DFT results

compound & space group & case & method & remark & result & lab value \\
\hline
Ta2MnFe & P4/mmm & - & r²SCAN & - & magnitude of the Fe spin magnetic moment with spin-orbit coupling 1.52 μ_B; net μ$_{spin}$ (SOC) 0.90 μB per formula unit & - \\
RbPb2Br5 & I4/mcm & on the r2SCAN+rVV10 structure & PBE0 & - & computed E$_g$ 4.50 eV & optical gap 3.36 eV (tetragonal (NH4)Pb2Br5 type, powder, 300 K, diffuse reflectance UV-Vis) \\
baddeleyite-type HfO$_2$ & - & aluminum-indium pair (Al$_{\mathrm{Hf}}$–In$_{\mathrm{Hf}}$) & r²SCAN & the host may rearrange around Al_Hf–In_Hf(0) & (0/2−) level relative to the valence band maximum 0.72 eV & - \\
monoclinic Tl$_2$U$_2$SnSe$_6$ & C2/m & - & r²SCAN+rVV10 & - & mass per unit volume 7.07 g/cm^3 & - \\
Nb3Co2NiSi3 & P3m1 & +2% uniaxial strain along [0001] & PBEsol & - & volume 15.0 Å^3/atom & - \\
orthorhombic NdP$_3$O$_9$ & C222$_1$ & - & r²SCAN & - & electron Fröhlich coupling constant 2.80; polaron binding energy E$_{pol}$ (electron) 175 meV; conduction-band polaron mass 1.0 m_0; effective longitudinal optical phonon frequency 60 meV & - \\
molybdenite (MoS$_2$) & P6$_3$/mmc & - & HSE06, with r²SCAN's spin-orbit correction & - & computed band-gap energy (E$_g$) in the PV cell 1.43 eV & - \\
CdMg7O8 & P3m1 & - & HSE06 & - & enthalpy of formation -2.53 eV per atom & - \\
tetragonal Ru$_4$Ir$_5$ & I4/mmm & - & the RPA on the volume (on r²SCAN's orbitals) & - & equilibrium volume V$_0$ within the random phase approximation (RPA) 13.99 Å^3/atom & - \\
tetragonal La$_2$ZrIrAs$_2$O$_2$ & P$\bar{4}$m2 & - & r²SCAN & - & volume 19.5 Å^3/atom & - \\
tetragonal SnGeO$_4$ & I$\bar{4}$m2 & biaxial ε$_∥$ = -1.6%, (001) plane & r²SCANh & - & computed direct band gap 3.609 eV & - \\
cubic ScF$_3$ & - & - & revPBE+D3 & - & optical dielectric constant 2.22 & - \\
TeP2O6F2 & P-3 & sheet, 2 layers & rev-vdW-DF2 & - & cleavage energy 0.16 J/m2 & - \\
HP-KB$_3$O$_5$ & - & - & r²SCAN & - & 46 component of the elastic stiffness tensor in Voigt notation -46.4 GPa & - \\
tetragonal RuCu$_3$Ga$_5$ & I$\bar{4}$m2 & - & optB88-vdW & - & DOS near E$_F$ (about ±0.2 eV) 0.440 states/eV per atom & - \\
tetragonal Cu$_2$CrS$_4$ & P$\bar{4}$2m & - & r²SCAN+rVV10 and r²SCAN & - & effective longitudinal optical phonon frequency 39 meV & - \\